Simulation summary

We ran r²SCAN on Er3Ga9Pt2 (space group #71) and found that its formation energy is -0.7 eV per atom.

We ran r2SCAN shifted to the HSE06 gap on As5La (space group #11) and found that its refractive index at long wavelengths is 4.01, its electronic permittivity is 16.1, its refractive index at 589 nm is 4.06, its birefringence at long wavelengths is 0.231, its birefringence at 589 nm is 0.966 and its onset of direct absorption at 1 per μm is 0.86 eV.

When Ca3N8WZr3 (space group #166) is calculated with r²SCAN (remark: has imaginary modes), the most imaginary phonon frequency is -158 cm-1 and the highest phonon frequency is 699 cm-1.

When Cr3Li2N6Pa (space group #12) is calculated with r²SCAN, the electrons per atom (filled shells, Cr 3d) is 4.3, the band centre from the Fermi level (filled shells, Cr 3d) is -2.63 eV, the electrons per atom (filled shells, Pa 6d) is 2.0, the band centre from the Fermi level (filled shells, Pa 6d) is -4.14 eV, the electrons per atom (filled shells, Pa 5f) is 1.7 and the band centre from the Fermi level (filled shells, Pa 5f) is -2.26 eV.

We ran PBEsol with spin–orbit coupling on PtSc2 (space group #62) and found that its resistivity at 300 K is 160 μΩ cm.

When Zn2PAs3 (space group Cmc21) is calculated with DFT-LDA (remark: doubtful: the gap is so narrow that the bands may be inverted), the hole mass (harmonic mean over directions) is 0.092 m_e.

When AuV2 (space group #12) (-2.4% [001] uniaxial strain, lateral dimensions fixed) is calculated with optB86b-vdW, the density of states within about 0.2 eV of the Fermi level is 1.005 states/eV per atom.

When AsCs2F6Na (space group #225) is calculated with SevenNet-l3i5 (machine-learned potential), the volume is 18 Å³ per atom.

When AlBaLaO4 (space group #11) is calculated with HSE, the calculated least direct gap is 5.52 eV and the calculated band gap with spin-orbit coupling is 5.46 eV.

When BeZnSnSiAs4 (space group I-4) is calculated with GGA-PBEsol, the mean electron effective mass is 0.27 electron masses.

We ran r²SCAN on Zr3AgN (space group Pm-3m) and found that its formation energy is -0.8 eV per atom.

We ran r2SCAN+rVV10 on C4H12GaNO (space group #14) and found that its electron mass (along b) is 0.58 m_e, its electron mass (at 17° from the normal to the ab plane) is 0.71 m_e and its electron mass (at 17° from a) is 1.3 m_e.

When CTaTi (space group #156) is calculated with r²SCAN, the permittivity at 633 nm (ε1) is 7.7 and the permittivity at 633 nm (ε2) is 19.

When NbNi3 (space group Pmmn) (-1% uniaxial strain along [100]) is calculated with SG4, the volume is 12 Å³ per atom. In the lab, unstrained NbNi3 (Pmmn) shows a volume of 12.44 Å³/atom (diffraction).

We ran r²SCAN on CsNa2BiSe4 (space group I-42m) (remark: without LO-TO splitting) and found that its highest zone-center phonon frequency is 209 cm⁻¹.

We ran r²SCAN on InMgRu (space group #63) and found that its mean Bader charge (Mg) is 1.56 e, its mean Bader charge (Ru) is -1.43 e and its mean Bader charge (In) is -0.13 e.

We ran r²SCAN on CeLaN4V (space group #63) and found that its nearest neighbours (V–N) is 1.78 Å, its nearest neighbours (Ce–N) is 2.12 Å and its nearest neighbours (La–N) is 2.56 Å.

We ran r²SCAN on CoInRhZr (space group #216) and found that its states at the Fermi level per eV per atom of its element (Zr 4d) is 0.39, its states at the Fermi level per eV per atom of its element (Co 3d) is 0.22, its states at the Fermi level per eV per atom of its element (Rh 4d) is 0.29, its states at the Fermi level per eV per atom of its element (In 5s) is 0.017 and its states at the Fermi level per eV per atom of its element (In 5p) is 0.21.

We ran optB86b-vdW on SbSc2 (space group #129) and found that its volume is 23 Å³ per atom. In the lab, it shows a volume of 23.09 Å³/atom (293 K, diffraction).

When BrClFNp (space group #160) is calculated with r2SCAN+rVV10, the volume is 25 Å³ per atom.

When TmRuSi (space group Pnma) is calculated with r²SCAN, the permittivity at 633 nm (ε1) is 4.1 and the permittivity at 633 nm (ε2) is 18.

When the Ni(111)/single-layer BiOI contact is calculated with r2SCAN+rVV10, the unrelaxed work of separation is 0.701 J/m², the spacing is 2.51 Å, the work function of the contact is 4.94 eV and the change of vacuum level on adding the sheet is -0.759 eV.

When MoMnSi (space group P-62m) is calculated with r²SCAN, the log moment slope with log volume is 1.34 and the hydrostatic bulk modulus is 184 GPa.

We ran r²SCAN on MnCo5 (space group C2/m) and found that its formation energy is -0.1 eV per atom.